ScGe2 [Cmcm] | HISS | lowest optical phonon at the zone centre (negative if imaginary): 89.42 cm⁻¹
RbTl2SeF [P21/m] | r2SCAN + spin-orbit coupling | valence spin splitting: 0.00 meV | valence spin splitting coefficient α: 0.00 eV Å | conduction spin splitting: 0.00 meV | conduction spin splitting coefficient α: 0.00 eV Å
orthorhombic perovskite NdGaO3 | BLYP | highest phonon at Γ with LO-TO splitting: 595 cm⁻¹
Ba6Sb2AsS [P21/c] | r2SCAN+rVV10 | states at Fermi level with spin-orbit coupling: 0.35 per eV per atom
CuAu3 [I4/mmm] | r²SCAN | permittivity at 633 nm (ε1): -8.8 | permittivity at 633 nm (ε2): 6.3
beryllium oxide (0001)A/lithium peroxide (0001) heterojunction | r2SCAN+rVV10 with HSE06 band edges | valence offset (film less substrate): -1.87 eV | conduction offset (film less substrate): 3.36 eV
NbPt3 [P4/mmm] | PBEsol | volume: 15.4 Å³/atom; vs experiment: NbPt3 (P21/m): volume 15.35 Å³/atom (diffraction)
Y2Pd14B5 [I41/amd] | r²SCAN | nearest neighbours (Pd–B): 2.18 Å | nearest neighbours (Y–Pd): 2.76 Å
Ga2NSb [Pmc21], pressure: 6 GPa | r²SCAN | lowest optical phonon at the zone centre (negative if imaginary): 29.95 cm⁻¹
BaGeSb2(101) surface [I-42d] | r²SCAN | surface energy: 0.38 J/m2
CsBrF6(11-20) surface [R-3], F termination above F and F, from the bulk band edges | r²SCAN | surface ionization energy: 8.33 eV
AmVO4 [Fddd] | r²SCAN | energy above hull: 0.0 meV/atom | cohesive energy: 6.07 eV/atom | density: 6.95 g/cm³ | formation energy with spin-orbit coupling: -3.039 eV/atom